Calculated properties

Formula	Symmetry	Case	Theory	Remark	Result
YZn2Ga6P8	#166	-	r2SCAN	-	theoretical density 4.29 g cm⁻³; cohesive energy 3.61 eV/atom; DOS at the Fermi level 0.136 per eV per atom
LuAlF6	#201	-	r2SCAN, of the electrons alone, at long wavelengths	-	RI 1.396; birefringence 0.000
AlV2O4	#227	-	r2SCAN	-	enthalpy of formation -2.83 eV/atom
Ni2ZnSi	#225	-	r2SCAN	-	magnetization M 0.00 μB/atom
Cd2(CN2)F2	C2/m	-	r2SCAN	-	calculated band-gap energy 2.53 eV
In4P3Sb	P-43m	-	GFN1-xTB (tight binding)	-	Voigt–Reuss–Hill shear modulus 15.62 GPa; Young's modulus E in the Hill approximation 43.24 GPa; second-order elastic constant C11 78.93 GPa; second-order elastic constant C12 54.04 GPa; second-order elastic constant C44 18.18 GPa; Poisson's ratio (Voigt–Reuss–Hill average) 0.384
CrB-type NiB	-	-0.8% (100) biaxial strain	WC	-	D(E) averaged from about 0.2 eV below to about 0.2 eV above E_F 0.284 states/eV per atom; average electron speed at the Fermi level 4.476 10⁵ m/s
B3N2As	#119	-	PBEsol	-	average volume per atom 8.1 Å³ per atom
BiB3S6	#14	-	r2SCAN+rVV10	-	average volume per atom 21.8 Å³ per atom
orthorhombic perovskite YCoO3	-	-	derived from a Pourbaix diagram (r2SCAN+U, with tabulated energies of ions and oxides)	-	worst-case Pourbaix instability ΔG_pbx normalised per cobalt atom (pH = 14, E = 0.6 to 1.5 V) 0.50 eV
LaRu3As2	P6/mmm	-	r2SCAN	-	average volume per atom 17.5 Å³ per atom
CsMnAs	#129	-	r2SCAN+rVV10	-	theoretical density 5.15 g cm⁻³; decomposition energy (negative if stable) -133 meV/atom; cohesive energy 3.11 eV/atom
Ta4NiSi	#124	-	r2SCAN	-	average volume per atom 15.8 Å³ per atom
half-Heusler TiNiSn	#216	at 7.5 GPa	PBEsol	-	calculated E_g (direct) 1.228 eV
PdICl	#14	-	r2SCAN+rVV10	-	theoretical density 5.49 g cm⁻³; decomposition energy (negative if stable) 15 meV/atom; cohesive energy 2.88 eV/atom
SiC	#187	-1.5% (0001) biaxial strain	GFN1-xTB (tight binding)	doubtful: it relaxed to a cell whose proportions differ from the given one's by over 8%	lowest ω_opt(Γ) (< 0 if imaginary) 11.38 1/cm